Simulation summary

At the r2SCAN+rVV10 with HSE06 band edges level, ZnGa<sub>2</sub>O<sub>4</sub> (100) with an YPd<sub>3</sub> (100) overlayer (remark: this method failed a lab check: a barrier's change between two metals on one substrate) shows an n-type Schottky barrier of 0.285 eV and a p-type Schottky barrier of 4.13 eV.
According to r²SCAN, Gd<sub>3</sub>BiO<sub>7</sub> (P-1) has a θ<sub>CW</sub> of -18 K.
At the r²SCAN level, a Re<sub>Mg</sub> center in chalcopyrite MgSiAs<sub>2</sub> (1 in 16) shows a substitutional energy of 4.36 eV.
At the r²SCAN level, PdRh<sub>2</sub>Se<sub>4</sub> (C2/m) shows a product of resistivity and electron mean free path along the least favourable axis of 27.7 ×10⁻¹⁶ Ω m².
According to r²SCAN, HfZrPt (Pnma) has an avg. Bader vol. (Hf) of 15.0 Å^3, an avg. Bader vol. (Zr) of 16.0 Å^3 and an avg. Bader vol. (Pt) of 30.8 Å^3.
According to r²SCAN, Ca2Al3O5(OH)3 (Cmce) has a CBM effective mass of 0.45 mₑ.
According to r²SCAN, PtAg (P-6m2) has an elastic shear modulus of 59 GPa and a modulus of elasticity of 160 GPa.
At the r2SCAN+rVV10 with HSE06 band edges level, rhombohedral Al<sub>2</sub>O<sub>3</sub> (0001) grown on MoSe<sub>2</sub> (0001) shows a valence band discontinuity ΔE<sub>v</sub> (positive if higher in Al<sub>2</sub>O<sub>3</sub>) of -2.50 eV and a conduction band discontinuity ΔE<sub>c</sub> (positive if higher in Al<sub>2</sub>O<sub>3</sub>) of 4.30 eV.
At the r²SCAN level, N<sub>O</sub>-N<sub>O</sub> in rock-salt MgO shows a trap level E<sub>t</sub> − E<sub>v</sub> (+3/+2) of 0.54 eV, a trap level E<sub>t</sub> − E<sub>v</sub> (+2/-1) of 1.42 eV and a trap level E<sub>t</sub> − E<sub>v</sub> (-1/-2) of 2.83 eV.
According to r²SCAN, LiScPd<sub>2</sub> (P4/mmm) has a L* of 78, an a* value of 1, a CIE b* of 1 and a C*<sub>ab</sub> of 2.
At the r²SCAN level, Na<sub>6</sub>IrO<sub>6</sub>(O<sub>2</sub>) (P-1) shows a closest O–O contact distance of 1.33 angstrom, a distance between the nearest iridium and oxygen atoms of 1.90 angstrom and a distance between the nearest sodium and oxygen atoms of 2.24 angstrom.
At the r2SCAN+U level, BaCo3(P2O7)2 (P21/c) (at 300 K) shows an intragrain lattice thermal conductivity along a for a grain size of 100 nm of 2.0 W/mK, an intragranular κ<sub>lat</sub> along the b axis (grain size 100 nm) of 1.6 W/mK and a κ<sub>L</sub> ∥ c (within one 100 nm grain) of 2.0 W/mK.
At the r²SCAN level, Nb<sub>6</sub>PdSn (Cmmm) shows a Sn 5p orbital occupancy per atom of 2.9 and an occupied Sn 5p band center relative to the Fermi level of -3.37 eV.
According to r2SCAN+rVV10, Hf<sub>3</sub>Sn (I4/mmm) has a formation energy of -0.30 eV/atom.
At the r2SCAN with HSE06 band edges level, a F<sub>O</sub> center in NaNO (P2<sub>1</sub>/c) (site 4e at 0.03 0.15 0.86) shows a 0–0 transition energy for hole capture starting from charge state -1 of 2.50 eV, a structural relaxation energy after a defect of charge -1 captures a hole of 1.45 eV and a classical activation barrier to radiationless hole capture at a centre of charge -1 of 0.19 eV.
According to r²SCAN, ScIrIn5 (P4/mmm) has a Sc 3d partial density of states at the Fermi level per eV per Sc atom of 0.58, an Ir 5d partial density of states at the Fermi level per eV per Ir atom of 0.35, an In 5s partial density of states at the Fermi level per eV per In atom of 0.047 and an In 5p partial density of states at the Fermi level per eV per In atom of 0.20.
At the r²SCAN level, Hf<sub>3</sub>CrN<sub>4</sub> (R-3m) shows a net magnetization of 0.25 μB per atom.
According to r²SCAN, CoAlO3 (R-3) has an elastic shear modulus of 158 GPa and a modulus of elasticity of 396 GPa.
At the r²SCAN level, SrMgPd<sub>2</sub>Si<sub>2</sub> (P-3m1) shows a stiffness matrix element C<sub>11</sub> of 170 GPa, a stiffness matrix element C<sub>12</sub> of 63.6 GPa, a stiffness matrix element C<sub>13</sub> of 40.6 GPa, a stiffness matrix element C<sub>33</sub> of 127 GPa, a stiffness matrix element C<sub>44</sub> of 32.7 GPa and a stiffness matrix element C<sub>14</sub> of 13.2 GPa.
At the a dielectric-dependent hybrid + SOC level, Ba0.5Sr0.5Sn0.25Ti0.75O3/PbTiO3 on PbTiO3(001) (remark: this method failed a lab check: barrier for electrons) shows a conduction band discontinuity ΔE<sub>c</sub> (positive if higher in PbTiO<sub>3</sub>) of -0.086 eV.
At the r2SCAN + SOC level, Cr<sub>2</sub>Ni<sub>3</sub>Rh<sub>4</sub> (C2/m) shows a net spin magnetization of 0.15 T.
According to r²SCAN, Zr<sub>2</sub>TiC<sub>2</sub> (C2/m) has a stiffness matrix element C<sub>11</sub> of 341 GPa, a stiffness matrix element C<sub>12</sub> of 81.2 GPa, a stiffness matrix element C<sub>13</sub> of 92.9 GPa, a stiffness matrix element C<sub>22</sub> of 379 GPa, a stiffness matrix element C<sub>23</sub> of 87.4 GPa and a stiffness matrix element C<sub>33</sub> of 326 GPa.
At the HSE level, Ca<sub>3</sub>CdN (Pm-3m) shows a theoretical smallest direct band-gap energy E<sub>g</sub>,dir of 0.56 eV.
In experiments on Mg2Al4Si5O18 (Cccm), the formation enthalpy is -9134.5 kJ/mol (cordierite, 298.15 K). According to r²SCAN, cordierite (Mg<sub>2</sub>Al<sub>4</sub>Si<sub>5</sub>O<sub>18</sub>) has a formation energy of -3.14 eV/atom.
According to r2SCAN+rVV10, RbTlCaBr<sub>4</sub> (I4mm) has a distance between the nearest calcium and bromine atoms of 2.78 angstrom, a distance between the nearest thallium and bromine atoms of 3.13 angstrom and a distance between the nearest rubidium and bromine atoms of 3.27 angstrom.
At the r²SCAN level, ThSn2 (Cmcm) shows an ε″ (interband, 3 eV) of 16 and an ε″ (interband, 5 eV) of 10.
At the r2SCAN+U level, BaWF7 (P21/c) shows a stiffness matrix element C<sub>44</sub> of 14.1 GPa, a stiffness matrix element C<sub>55</sub> of 9.9 GPa, a stiffness matrix element C<sub>66</sub> of 9.3 GPa, a stiffness matrix element C<sub>15</sub> of 3.4 GPa, a stiffness matrix element C<sub>25</sub> of -0.9 GPa and a stiffness matrix element C<sub>35</sub> of -3.8 GPa.
According to r²SCAN, La<sub>2</sub>Rh<sub>3</sub>PtGe<sub>4</sub> (P-4m2) has an avg. Bader vol. (La) of 20.7 Å^3, an avg. Bader vol. (Rh) of 19.8 Å^3, an avg. Bader vol. (Pt) of 22.2 Å^3 and an avg. Bader vol. (Ge) of 16.2 Å^3.
At the r²SCAN level, LaCuOS (P4/nmm) shows an electric field gradient V<sub>zz</sub> at La of 5.80 ×10²¹ V/m², an electric field gradient asymmetry η at the lanthanum nucleus of 0.00, a magnitude of C<sub>Q</sub>(La) of 28.9 MHz, a highest-frequency La NQR line of 6.20 MHz, an electric field gradient V<sub>zz</sub> at Cu of 0.89 ×10²¹ V/m² and an electric field gradient asymmetry η at the copper nucleus of 0.00.
When BiTeI (P3m1) is measured, the formation enthalpy is -82.58 kJ/mol, or -0.2853 eV/atom (298 K, EMF data of Aliev and Babanly 2008). At the rVV10 level, BiTeI (P3m1) shows a formation energy of -0.35 eV/atom.
According to GGA-PBEsol, corundum-type In<sub>2</sub>O<sub>3</sub> (+1.5% biaxial strain in the (11-20) plane, other dimensions held) has a wavenumber of the lowest-lying optical phonon at the Brillouin zone centre (negative if imaginary) of 116.8 cm^-1.
At the r2SCAN+rVV10 level, Y<sub>2</sub>ZrN<sub>2</sub>S<sub>2</sub> (Pnma) shows a ρ<sub>calc</sub> of 4.59 g/cc, a decomposition energy ΔE<sub>d</sub> (compound minus competing phases) of 14 meV atom⁻¹ and an E<sub>coh</sub> of 6.52 eV/atom.